| Crystal | Space group | Method | Vibrational entropy (50 K) [J/(mol K)] | Vibrational entropy (100 K) [J/(mol K)] | Vibrational entropy (200 K) [J/(mol K)] | Vibrational entropy (298 K) [J/(mol K)] | Vibrational entropy (600 K) [J/(mol K)] | Vibrational entropy (1000 K) [J/(mol K)] | measured |
|---|---|---|---|---|---|---|---|---|---|
| SnTi₂Ca₂O₈ | #12 | r²SCAN | 12 | 49 | 146 | 233 | 428 | 585 | - |
| ordered Hg₀.₅Zn₀.₅Se | #8 | r2SCAN+rVV10 | 19.6 | 39.8 | 68.8 | 87.6 | 121.8 | 147.0 | - |
| NdZn5 | P6/mmm | r²SCAN | 28.2 | 88.2 | 175.8 | 232.2 | 334.8 | 411.0 | - |
| ordered W₀.₂₅Mo₀.₇₅SeS | #156 | r2SCAN+rVV10 | 5.1 | 19.2 | 50.7 | 75.3 | 124.2 | 161.7 | - |
| CsNO₂ | #152 | r²SCAN | 32.4 | 70.0 | 117.2 | 146.8 | 204.8 | 251.6 | CsNO2 (cubic, Pm-3m): standard entropy = 181.2 J/(mol K) (298 K) |
| DyRbS₂ | #166 | r2SCAN+rVV10 | 18.4 | 52.4 | 106.4 | 142.8 | 210.4 | 260.8 | - |
| InSnSbSe | R3m | r2SCAN+rVV10 | 36.8 | 82.8 | 144.0 | 182.0 | 250.8 | 301.6 | - |
| Cr2Te2BrCl | Pmm2 | r2SCAN+rVV10 | 27.0 | 79.8 | 162.6 | 217.2 | 319.2 | 394.8 | - |
| AlB2-type MgB₂ | - | r²SCAN | 0.3 | 3.6 | 18.0 | 34.2 | 75.0 | 110.1 | standard entropy = 8.6 cal/(mol K) (298 K) |
| SnGd₂S₅ | #55 | r²SCAN | 24.8 | 80.0 | 179.2 | 249.6 | 383.2 | 484.0 | - |
| SnZrSr₂O₆ | #14 | r²SCAN | 15 | 59 | 151 | 225 | 380 | 502 | - |
| Ba₂H₃Br | #164 | r²SCAN | 30.0 | 70.2 | 122.4 | 160.2 | 243.0 | 313.8 | - |
| CaSO₃ | #14 | r²SCAN | 5.0 | 23.0 | 62.5 | 94.5 | 165.5 | 225.0 | CaSO3 (phase not stated): standard entropy = 101.3 J/(mol K) (298 K) |
| MgGeSb2 | I-42d | r2SCAN+rVV10 | 26.0 | 60.8 | 114.8 | 151.2 | 218.8 | 269.2 | - |
| MgSrBaSbP | #36 | r2SCAN+rVV10 | 26.0 | 72.5 | 143.0 | 189.0 | 274.0 | 337.0 | - |
| ZnP3O9 | Cc | r²SCAN | 20 | 62 | 151 | 228 | 400 | 550 | - |
| AlCu₂Se₂S | #9 | r²SCAN | 22.8 | 66.6 | 140.4 | 192.6 | 292.2 | 367.8 | - |
| La2FeSbO7 | Imma | r2SCAN+U | 16 | 58 | 152 | 232 | 400 | 536 | - |
| Ca₂Sr₂SbAsO | #107 | r2SCAN+rVV10 | 27.3 | 86.8 | 179.9 | 243.6 | 361.2 | 449.4 | - |
| pyrochlore Hf₂La₂O₇ | #227 | r²SCAN | 22 | 73 | 174 | 255 | 425 | 560 | standard entropy = 246.9 J/(mol K) (298.15 K, adiabatic calorimetry) |
| Cr₃Sr₅O₁₂F | #4 | r2SCAN+U | 48 | 160 | 361 | 514 | 832 | 1086 | - |
| CrB-type YSi | - | r²SCAN | 3.0 | 14.8 | 38.4 | 55.8 | 89.0 | 114.0 | - |
| Cs2Mn3Se4 | Ibam | r2SCAN+rVV10 | 66.6 | 160.2 | 291.6 | 375.3 | 529.2 | 643.5 | - |
| Mn₂Ba₃O₆ | #139 | r2SCAN+U | 22 | 78 | 192 | 283 | 461 | 598 | - |